First-principles data

| Formula | Symmetry | Case | Theory | Remark | Volume [Å³/atom] | lab value |
|---|---|---|---|---|---|---|
| Ga3Al2As2Sb3 | R3m | - | LDA | - | 25.6 | - |
| MgAg<sub>2</sub>Al<sub>2</sub> | C2/m, #12 | +2.4% (001) biaxial strain | EAM (force field) | doubtful: it relaxed to a cell whose proportions differ from the given one's by over 8% | 18.9 | - |
| Ti<sub>5</sub>Nb | Amm2, #38 | uniaxial strain ε = -2% along [001] | PBEsol | - | 16.6 | - |
| Ti<sub>7</sub>NbN<sub>8</sub> | Fm-3m, #225 | - | r²SCAN | - | 9.7 | - |
| Rb<sub>3</sub>BP<sub>2</sub> | C2/c, #15 | - | r²SCAN | - | 32.6 | volume = 32.33 Å³/atom (diffraction) |
| Cl3F | Cmc21 | at 4 GPa | HSE06+D3 | - | 20.3 | - |
| Sr2AuO2Br | R-3m | - | r²SCAN+D3(BJ) | - | 22.8 | - |
| AgFe2GaTe4 | Fmm2 | - | PBEsol | not the ground state | 27.6 | - |
| Cs<sub>2</sub>NaFeF<sub>6</sub> | Fm-3m, #225 | - | r²SCAN | - | 16.6 | volume = 16.68 Å³/atom (diffraction) |
| TiMoCu | P4/nmm, #129 | - | PBEsol | - | 14.2 | - |
| MgGe<sub>2</sub>O<sub>5</sub> | P-1, #2 | - | r²SCAN | - | 10.1 | - |
| Sr<sub>2</sub>Ru<sub>2</sub>GeN | Immm, #71 | - | r²SCAN | - | 21.0 | - |
| RhOF | Pmmn, #59 | - | r²SCAN+rVV10 | - | 11.4 | - |
| CaRhAl | Pnma | - | r²SCAN | - | 19.3 | - |
| CoGeN<sub>2</sub> | P6<sub>3</sub>/mmc, #194 | - | vdW-DF2 | - | 11.4 | - |
| MoN<sub>2</sub> | P6<sub>3</sub>/mmc, #194 | uniaxial strain ε = +2.4% along [1-100] | r²SCAN | - | 9.6 | - |
| Pd<sub>8</sub>AuSe<sub>2</sub> | Cm, #8 | - | r²SCAN | - | 16.1 | - |
| In<sub>2</sub>O<sub>3</sub> | P6<sub>3</sub>mc, #186 | at a pressure of 12 GPa | CHGNet 0.3.0 (machine-learned potential) | - | 12.1 | In2O3 (R-3c) at ambient pressure: volume = 12.61 Å³/atom (diffraction) |
| Ca8Co | Fm-3m | -1.5% uniaxial strain along [110] | PBEsol | - | 36.0 | - |
| Ba<sub>2</sub>Pd<sub>6</sub>AlAs | R-3m, #166 | - | r²SCAN | - | 21.9 | - |
| HfReSe3Te | Pm | - | r²SCAN+rVV10 | - | 23.3 | - |
| TiNb3 | P2/m | - | r²SCAN | - | 17.8 | - |
| Sr2CaLaNi8 | R3m | - | SevenNet-0 (machine-learned potential) | - | 16.5 | - |
| AgCl | R3m, #160 | - | PET-MAD-S 1.6 (machine-learned potential) | - | 26.9 | AgCl (Fm-3m): volume = 21.33 Å³/atom (diffraction) |
| Ce<sub>2</sub>N<sub>2</sub>Se | P-3m1, #164 | -1% (0001) biaxial strain | r²SCAN | - | 18.4 | - |
| LaIrB | Cmce | - | r²SCAN | - | 19.1 | - |
| SrNi<sub>2</sub>Cu<sub>3</sub> | P6/mmm, #191 | - | r²SCAN | - | 14.8 | - |
| CoPt<sub>3</sub>Ni<sub>4</sub> | P4/mmm, #123 | - | EAM (force field) | - | 12.2 | - |
| YIrFeB<sub>2</sub> | I-4m2, #119 | - | r²SCAN+rVV10 | - | 13.2 | - |
| CsCuAs | C2/m, #12 | -1.5% (100) biaxial strain | HSE12s | - | 31.5 | - |
| LaNpBr<sub>6</sub> | P-6, #174 | - | r²SCAN+U | - | 31.3 | - |
| BaMg<sub>2</sub>O<sub>3</sub> | Immm, #71 | - | r²SCAN | - | 13.2 | - |